Calculated properties

At the PBEsol level, TaSn [#198] shows a volume of 20 Å³/atom.
At the r2SCAN level, CaAgZnSi2 [#119] (biaxially strained by +3% in the (001) plane) shows a volume of 19 Å³/atom.
At the r2SCAN level, Pt2NiAgCo8 [#10] (uniaxially strained by +1% along [010]) shows a volume of 12 Å³/atom.
According to PBEsol, RuAl [#6] has a volume of 14 Å³/atom. In the lab, RuAl (Pm-3m) shows a volume of 13.39 Å³/atom (diffraction).
At the r2SCAN+rVV10 level, Ta2NiO4Se2 [#12] shows a volume of 17 Å³/atom.
According to HSE06, Ge2O3 [R-3] has a volume of 15 Å³/atom.
At the HSE06 level, Cu4Ag4Al [#8] shows a volume of 15 Å³/atom.
According to r2SCANh, AgZn2InTe4 [#121] has a volume of 31 Å³/atom.